DFT results

According to DFT-HSE06, RbLiTeO3·2H2O (P1) has a calculated Eg of 5.21 eV.
At the DFT-HSE06 level, CuGaCl4 (P-42c) shows a calculated Eg of 3.81 eV.
According to DSH, CaAgSI (R-3m) has a calculated Eg of 3.47 eV.
At the DFT-HSE06 level, Y4SnTeSe2 (P2/m) shows a calculated Eg of 0.00 eV.
At the PBEsol+DMFT level, Ti2Tl (I4/mmm) shows a calculated Eg of 0.00 eV.
According to DFT-HSE06, GaTeSe2 (P1) has a calculated Eg of 1.23 eV.
According to DFT-HSE06, BeRe2O8 (P-3m1) has a calculated Eg of 5.17 eV.
At the PBEsol+SOC level, the (110) facet of PuRu (Pm-3m) (slab thickness = 11.7 Å) (remark: doubtful) shows a calculated Eg of 0.00 eV.
According to DFT-HSE06, K2CuAs (Cmcm) has a calculated Eg of 1.76 eV.
At the DFT-r2SCAN level, Ni3Pt (P4/mmm) shows a calculated Eg of 0.00 eV.
According to HSE06+D3(BJ), ordered SnS1.25Te0.75 (P3m1) (uniaxial strain ∥ [1-100]: -2%) has a calculated Eg of 0.00 eV.
According to r2SCAN+D3(BJ), wolframite-type gallium orthotantalate (P2/c) (uniaxial strain ∥ [100]: +0.5%) has a calculated Eg of 4.09 eV. Measurements on unstrained GaTaO4 (P2/c) find a band gap of 4.61 eV (powder, diffuse reflectance).
According to DFT-HSE06, CuPtF6 (P-1) has a calculated Eg of 3.54 eV.
At the DFT-HSE06 level, LiZrPtIn (F-43m) (+2% biaxial strain in the (001) plane) shows a calculated Eg of 1.35 eV.
According to vdW-DF3-opt2, hafnium tritelluride (HfTe3) (P2_1/m) has a calculated Eg of 0.00 eV.
According to r2SCAN+D3(BJ), Cu8Ge (I4/mmm) has a calculated Eg of 0.00 eV.
At the DFT-HSE06 level, CaRu2As2 (I4/mmm) shows a calculated Eg of 0.00 eV.
According to DFT-r2SCAN, Pd4Si (Cmmm) has a calculated Eg of 0.00 eV.
According to DFT-HSE06, RhPdSb (P4/nmm) has a calculated Eg of 0.00 eV.
According to DFT-HSE06, Ba2ScUS6 (P2_1/c) has a calculated Eg of 2.36 eV.
According to DFT-HSE06, Zr2TiNi4Sb4 (Pm) has a calculated Eg of 0.00 eV.
According to DFT-HSE06, Sr3ZnSb2O9 (P-3m1) has a calculated Eg of 2.51 eV.
According to DFT-HSE06, AgZn6AlTe2S6 (Cm) has a calculated Eg of 2.32 eV.
According to G0W0 from r2SCAN, caesium bismuth bromide (Cs3Bi2Br9) (P-3m1) (geometry from r2SCAN plus rVV10 nonlocal correlation) has a calculated Eg of 4.09 eV. Experimentally, it has an optical gap of 2.46 eV (layered vacancy-ordered perovskite, powder, UV-vis reflectance).
According to DFT-r2SCAN, ZrV2Mn3 (P4/mmm) has a calculated Eg of 0.00 eV.
According to DD-r2SCANH+SOC, ordered Hg0.2Zn0.8Te (R3m) (at 1.5 GPa) has a calculated Eg of 1.26 eV.
At the r2SCAN+SOC level, PdAgGa2 (P4/mmm) (fixed PdCuGa2 cell) shows a calculated Eg of 0.00 eV.
At the WC level, RbTe (Pbam) shows a calculated Eg of 0.76 eV.
At the r2SCANh level, Cs3IO5 (P4/nmm) shows a calculated Eg of 3.27 eV.
At the DFT-HSE06 level, oxygen difluoride (OF2) (Pnma) shows a calculated Eg of 5.54 eV.
At the DFT-PBEsol level, ZnNiO2 (Pmmm) shows a calculated Eg of 0.66 eV.
According to r2SCAN-L, TiMo7 (Im-3m) has a calculated Eg of 0.00 eV.